Simulation summary

r2SCAN meta-GGA predicts that MnFe2 in #71 has a resistivity × MFP, worst axis of 18.1 ×10⁻¹⁶ Ω m².

r2SCAN meta-GGA gives NiCuAl in #62 a heat of formation of -0.37 eV atom⁻¹.

r2SCAN shifted to the HSE06 gap gives Tl2BaO4 in #227 a direct absorption coefficient at 589 nm of 0.00 per μm and an ideal solar cell efficiency for a 0.5 μm thick absorber with direct absorption only of 5.7 %.

vdW-DF-cx predicts that HfNbSe2Te2 in #12 (+1% equibiaxial strain in (100)) has a density of states N(E) averaged over approximately EF ± 0.2 eV of 0.521 states/eV per atom.

r2SCAN + spin-orbit coupling predicts that C4H8AgN3S in #11 has a valence-band spin-splitting energy of 0.00 meV, a linear-in-k valence-band spin-splitting parameter of 0.00 eV Å, an energy separation of the spin-split conduction bands of 0.00 meV and a CB spin-splitting coefficient α of 0.00 eV Å.

r2SCAN+rVV10 gives C14H10CdN6O6 in #15 a me* of 16.00 m₀.

r2SCAN meta-GGA predicts that Al2O3 (aluminum(III) oxide) in #12 (temperature: 600 K) has a lattice thermal conductivity (κl) along [100] of 5.5 W m⁻¹ K⁻¹, a LTC along the b-axis of 7.8 W m⁻¹ K⁻¹ and a c-axis lattice thermal conductivity of 8.0 W m⁻¹ K⁻¹.

r2SCAN meta-GGA gives IrPt2Cu in #166 a heat of formation of -0.01 eV atom⁻¹.

SG4 predicts that a (11-20) thin film of W2Al (thickness ≈ 13 Å, indexed as {110} in the underlying cubic cell, Pt substituted for the outermost Al) has a work function φ of 4.96 eV.

r2SCAN meta-GGA gives Hf2Ir2Co2InGa in P-4m2 a density of states N(E) averaged over approximately EF ± 0.2 eV of 0.289 states/eV per atom, a spin polarization near the Fermi level of 81.88 % and a maximum local spin moment of 1.326 Bohr magnetons.

r2SCAN meta-GGA predicts that LiSr2ReN4 in P21/m has a mean longitudinal optical phonon energy of 46 meV.

r2SCAN+rVV10 predicts that C6H22N2O6P2 in #14 has an EFG Vzz (P) of 3.76 ×10²¹ V/m², an EFG asymmetry (P) of 0.29, an EFG Vzz (N) of 2.58 ×10²¹ V/m², an EFG asymmetry (N) of 0.32, an unsigned quadrupole coupling constant (QCC) of N of 1.28 MHz and a highest ν_NQR(N) of 1.06 MHz.

HSE06 hybrid DFT predicts that RbMn3(CO3)4 in #155 has a theoretical bandgap Eg for a single spin orientation of 5.82 eV.

r2SCAN meta-GGA predicts that Y3Pd2Ga4 in C2/m has a L* value of 79, a CIELAB red-green coordinate a* of 1, a CIELAB b* (+ yellow, − blue) of 9 and a CIE 1976 a,b chroma of 9.

BEEF-vdW gives TbMnO3 in Pnma (remark: in its own antiferromagnetic order; 4f moments left out) a magnetic moment of 0.00 μB/atom.

r2SCAN+rVV10 predicts that C5H9Cl4FeN2 in #4 has a Neel temperature of 4.0 K, a mean-field critical temperature of 10 K and a Weiss temperature of -6.3 K.

r2SCAN meta-GGA gives NaPdUS3 in #63 a Pd 4d orbital occupancy per atom of 9.1, an occupied Pd 4d band center relative to the valence band maximum of -2.35 eV, a U 6d orbital occupancy per atom of 2.7, a U 5f orbital occupancy per atom of 2.8, an occupied U 5f band center relative to the valence band maximum of -1.04 eV and a S 3p orbital occupancy per atom of 4.5.

PBEsol+DMFT gives Sc2TiAlN in #123 a theoretical band-gap energy of 0.00 eV.

GGA-PBEsol predicts that LaNi3ZnAl in #10 has a bulk resistivity at room temperature of 25.1 micro-ohm cm.

r2SCAN + spin-orbit coupling gives BaP3 in C2/m a valence-band spin-splitting energy of 0.00 meV, a linear-in-k valence-band spin-splitting parameter of 0.00 eV Å, an energy separation of the spin-split conduction bands of 0.00 meV and a CB spin-splitting coefficient α of 0.00 eV Å.

r2SCAN meta-GGA gives Zr6C5 in C2/c (remark: metallic, and in good metals electrons carry most of the heat) a B/G of 1.30, a speed of longitudinal sound waves of 7.79 km/s, a shear sound velocity of 4.80 km/s, an average sound velocity of 5.30 km/s, a θ_Debye of 649 K and a κph,min of 1.6 W m⁻¹ K⁻¹.

HSE06 hybrid DFT predicts that a sodium substitutional on copper paired with the hydrogen interstitial in cuprite red copper oxide has a trap level Et − Ev (+1/0) of 1.03 eV and a donor ionization energy (+1/0) of 1.00 eV.

r2SCAN + spin-orbit coupling gives valence-band holes in CuAl3P2Se2 in #115 (remark: The undoped crystal's own electrons and holes change the coefficient by 10 μV/K or more up to 10¹⁸ per cm³ at 900 K, and the second set's often at heavier doping and lower temperature too. Those values hang on the gap, and on giving electrons and holes the same relaxation time. r2SCAN usually makes a gap too narrow. HSE06 gives these bands a gap of 1.87 eV) a maximum S²σ/τ at 300 K of 23 ×10¹⁰ W/(m K² s), a maximum S²σ/τ at 600 K of 42 ×10¹⁰ W/(m K² s) and a maximum S²σ/τ at 900 K of 50 ×10¹⁰ W/(m K² s).

ωB97X predicts that Cs5AuO2Te in #123 (uniaxial ε_[001] = +1.5%, ε⊥ = 0) has a theoretical min. direct gap of 6.232 eV and a median optical excitation energy of 11.88 eV.

r2SCAN+rVV10 predicts that AgAlSnTe4 in I-4 has a heat capacity per unit mass at constant volume and 298 K of 0.219 J g⁻¹ K⁻¹.

r2SCAN meta-GGA predicts that RbZn2P3O10 in #15 has a shortest P–O distance of 1.50 angstrom, a shortest Zn–O distance of 1.92 angstrom and a shortest Rb–O distance of 2.94 angstrom.

MACE-MPA-0 (machine-learned potential) predicts that WMoPtAl9 in #149 has a lowest optical phonon frequency at Γ (imaginary shown as negative) of 83.29 1/cm.

r2SCAN meta-GGA gives Ba4InNbO8 in Cmmm an average Ba Bader charge of 1.55 e, an average In Bader charge of 1.92 e, an average Nb Bader charge of 2.82 e and an average O Bader charge of -1.37 e.

r2SCAN meta-GGA predicts that Cu2SF in #74 has an elastic shear modulus of 17.6 GPa, an elastic modulus (E) of 47.4 GPa, a transverse contraction ratio of 0.35, a theoretical density of 5.33 g/cm^3, a bulk modulus under hydrostatic loading of 24.6 GPa and a universal anisotropy factor AU of 6.8.

r2SCAN with HSE06 band edges gives a sulfur substitutional on oxygen in ZnSeO3 (zinc selenite) in #62 (8d site (0.19, 0.08, 0.37), growth conditions most favorable to the defect) (remark: further charges may be stable) a formation energy in the -2 charge state with the Fermi level at the valence band maximum of 12.27 eV, a formation energy in the -3 charge state with the Fermi level at the valence band maximum of 16.04 eV and a formation energy in the -4 charge state with the Fermi level at the valence band maximum of 19.69 eV.

r2SCAN+U predicts that lammerite-beta (Cu3(AsO4)2) in P21/c has an average volume per atom of 11.9 Å³/atom. In the lab, Cu3(AsO4)2 (P21/c) shows a volume of 11.89 Å³/atom (diffraction).

r2SCAN meta-GGA predicts that Pu2Rh3As in #166 has a plasma energy ħω_p of 2.83 eV, a root-mean-square Fermi velocity of 2.53 ×10⁵ m/s, a product of resistivity and mean free path of 17.9 ×10⁻¹⁶ Ω m², a min. plasma freq. of 2.65 eV, an ωp,max of 3.18 eV and a resistivity × MFP along the best axis of 13.9 ×10⁻¹⁶ Ω m².